Task: estimate the PET-OMat-S (machine-learned potential) result for sodium lithium actinium phosphide (NaLi₂AcP₂) (P3̄m1).
Answer: cell volume per atom 20 Å3/atom

Q: What does r2SCAN+U give for CaV(CO3)2 (R-3)?
A: The cell volume per atom is 11 Å3/atom.

Task: estimate the PET-MAD-S 1.6 (machine-learned potential) result for zircon-type LuVO₄ (I4₁/amd).
Answer: cell volume per atom 13 Å3/atom
Experimentally, LuVO4 (I41/amd) has a volume of 12.80 Å³/atom (298 K, diffraction).

Q: What does DFT-r2SCAN give for H2 Li2 O1 S1 (Pmn2₁)?
A: The cell volume per atom is 11 Å3/atom.